Simulation summary

As measured, Al2Np (Fd-3m) has a saturation moment per atom of 0.4033 μB (bulk magnetization).
Q: What does r²SCAN give for cubic Al$_2$Np [Fd-3m]?
A: The net spin moment is 0.00 μ_B/atom.